Q: What does rev-vdW-DF2 give for NiGeS₂ (space group P4/nmm)?
A: The formation energy from the elements is -0.18 eV atom⁻¹.

Task: estimate the r2SCAN+rVV10 result for Y6P2Te3S (space group C2/m).
Answer: dNN(Y–P) 2.75 Å, dNN(Y–S) 2.78 Å and dNN(Y–Te) 3.11 Å

Q: What does DFT (PBEsol) give for gadolinium aluminum hydride (GdAlH₆) (space group R3̄m) (remark: doubtful)?
A: The electron effective mass is 7.95 mₑ.

Task: estimate the DFT (PBEsol) result for PtAg3 (space group C2/m).
Answer: lowest optical phonon frequency at Γ (imaginary shown as negative) 81.06 cm⁻¹

Q: What does r2SCAN meta-GGA give for yttrium tin sulfide (Y₆SnS₄) (space group Cmcm)?
A: The dNN(Y–S) is 2.68 Å and the dNN(Y–Sn) is 3.05 Å.

Q: What does r2SCAN meta-GGA give for barium platinum copper silicide (Ba₂Pt₆CuSi) (space group R3̄m)?
A: The free-carrier plasma energy without interband screening is 2.59 eV, the unscreened plasma energy (minimum over polarisation directions) is 1.14 eV, the lowest volume plasmon energy Ep is 21.50 eV, the −Re(ε)/Im(ε) at a wavelength of 633 nm is 0.04, the solar energy absorption of an opaque layer is 44 % and the fraction of daylight transmitted by a 10-nm-thick film is 26 %.

Q: What does r2SCAN meta-GGA give for thallium yttrium bismuth oxide (TlYBi₂O₆) (space group R3)?
A: The hole eff. mass (ab plane) is 4.9 mₑ and the hole effective mass along the c axis is 6.9 mₑ.

Task: estimate the HSE06 hybrid DFT result for the (001) surface plane of yttrium bismuth oxide (YBiO₄) (space group P2/c) (O-terminated, with O and YBi beneath, from the bulk band edges).
Answer: VBM depth below vacuum 7.87 eV

Q: What does OFR2 give for Fe₃Si (triiron silicide) (space group Fm3̄m)?
A: The formation energy from the elements is -0.29 eV atom⁻¹.
As measured, Fe3Si (Fm-3m) has a formation enthalpy of -93.8 kJ/mol (298 K).

Q: What does DFT (PBEsol) give for wurtzite indium nitride (space group P6₃mc)?
A: The average volume per atom is 15.4 Å³/atom.
As measured, it has a volume of 15.39 Å³/atom (diffraction).

Task: estimate the r2SCAN meta-GGA result for Li₂B₂Se₅ (space group C2/c).
Answer: electron effective mass at 15° from c* 0.51 mₑ, electron mass parallel to the b-axis 0.76 mₑ and electron effective mass in a direction tilted 15 degrees from the a axis 2.6 mₑ

Q: What does HSE06 hybrid DFT give for N on O's site in Ba3In2O6 (space group I4/mmm) (site 8g at 0 0.5 0.08)?
A: The ε(0/+) − Ev is 0.57 eV, the donor ionization energy (0/+) is 1.52 eV, the acceptor ionization energy (-/0) is 1.97 eV and the Ec − ε(-/0) is 0.13 eV.

Q: What does r2SCAN meta-GGA give for TbRe2SiC (space group Cmcm)?
A: The ρλ product along the least favorable axis is 32.9 ×10⁻¹⁶ Ω m².

Q: What does r2SCAN and r2SCAN+rVV10 give for WSeS (tungsten sulfoselenide) (space group P6̄m2) (remark: signs depend on the cell's orientation)?
A: The ionic contribution to the electro-optic coefficient r22 is -0.02 pm/V.

Task: estimate the r2SCAN meta-GGA result for Sr₄V₂O₄(Se₂O₅)(SeO₃)₄ (space group Fdd2).
Answer: formation energy from the elements -1.92 eV atom⁻¹

Q: What does r2SCAN meta-GGA give for intermetallic TaVSn₂ (space group I4mm)?
A: The lowest optical phonon frequency at Γ (imaginary shown as negative) is 67.66 cm⁻¹.